{"compound": "SnRhCa", "space_group": "P4/nmm, tetragonal", "method": "r2SCAN", "B0 [GPa]": 65}
{"compound": "GaPd₁₂Mn₃", "space_group": "P4/mmm, tetragonal", "method": "r2SCAN", "B0 [GPa]": 165}
{"compound": "Ir₅Sr₂Si₄", "space_group": "Fmmm, orthorhombic", "method": "r2SCAN", "B0 [GPa]": 147}
{"compound": "Au3In2Bi2", "space_group": "C2/m", "method": "r2SCAN+rVV10", "B0 [GPa]": 56}
{"compound": "rock-salt SrTe", "space_group": "Fm-3m", "method": "r2SCAN+rVV10", "B0 [GPa]": 37, "measured": "bulk modulus = 40 GPa (powder, high-pressure X-ray diffraction)"}
{"compound": "Co₆Pd₅Mn", "space_group": "Cmmm, orthorhombic", "method": "PET-OMat-S (machine-learned potential)", "B0 [GPa]": 110}
{"compound": "BiMg2MnO6", "space_group": "P1", "method": "r2SCAN+U", "B0 [GPa]": 151}
{"compound": "Cr₂CaSrO₈", "space_group": "I4̄m2, tetragonal", "method": "CAM-B3LYP+SOC", "B0 [GPa]": 70}